Task: estimate the r²SCAN result for CrB-type YGe (Cmcm).
Answer: mean atomic volume 22.7 Å3/atom

Q: What does r²SCAN give for hexagonal HoCo4B (P6/mmm)?
A: The mean atomic volume is 12.2 Å3/atom.

Task: estimate the PBEsol result for orthorhombic Nb2Ru5Al (Pmmm).
Answer: mean atomic volume 14.4 Å3/atom

Task: estimate the vdW-DF2 result for rhombohedral LiAuH2 (R-3m).
Answer: mean atomic volume 12.2 Å3/atom

Task: estimate the PBEsol result for tetragonal Zr5WZn2 (I4/mmm).
Answer: mean atomic volume 18.8 Å3/atom

Q: What does r2SCAN+D3(BJ) give for beta-GaS (at 2 GPa)?
A: The mean atomic volume is 20.3 Å3/atom.
In experiments on GaS (P63/mmc) at ambient pressure, the volume is 21.57 Å³/atom (diffraction).

Task: estimate the PET-OMAD-S (machine-learned potential) result for LaAuGa6 (P4/mmm) (at 20 GPa).
Answer: mean atomic volume 16.2 Å3/atom

Q: What does PET-OMat-S (machine-learned potential) give for tetragonal Fe3MnNi12 (P4/mmm)?
A: The mean atomic volume is 11.1 Å3/atom.

Q: What does r2SCAN+rVV10 give for monoclinic In2SbTe2 (Cm)?
A: The mean atomic volume is 35.5 Å3/atom.

Task: estimate the r²SCAN result for Sr3Ga3TaSi2O14 (P321).
Answer: mean atomic volume 13.2 Å3/atom
When it is measured, the volume is 13.15 Å³/atom (diffraction).

Q: What does PET-MAD-S 1.6+D3(BJ) (machine-learned potential) give for monoclinic SrBi2O4 (C2/m) (+2% uniaxial strain along [001])?
A: The mean atomic volume is 18.4 Å3/atom.

Q: What does SevenNet-l3i5 (machine-learned potential) give for CaCo2SiGe (I4mm)?
A: The mean atomic volume is 15.6 Å3/atom.